Computed values

We ran PBEsol on Ag₂GeTe₃ [Cm, #8] and found that its volume is 30 Å³/atom.
When CaRhAuGa₂ [P4/nmm, #129] is calculated with r2SCAN, the volume is 19 Å³/atom.
We ran r²SCAN+rVV10 on YAlC [Cmcm, #63] and found that its volume is 16 Å³/atom.
We ran r2SCAN on LaMgGa₂Al [I4̄m2, #119] and found that its volume is 21 Å³/atom.
When Sn₃SeTe₂ [P3̄m1, #164] (ε_[0001] = -1%, uniaxial) is calculated with PBEsol, the volume is 29 Å³/atom.
When Np₂TcIr₃P₄ [P4̄m2, #115] is calculated with r2SCAN, the volume is 16 Å³/atom.
We ran optPBE-vdW on Cs₂AlVTe₄ [C2, #5] and found that its volume is 42 Å³/atom.
When rock-salt SnSe [Fm3̄m, #225] is calculated with r2SCAN, the volume is 27 Å³/atom. Measurements on it find a volume of 27.27 Å³/atom (diffraction).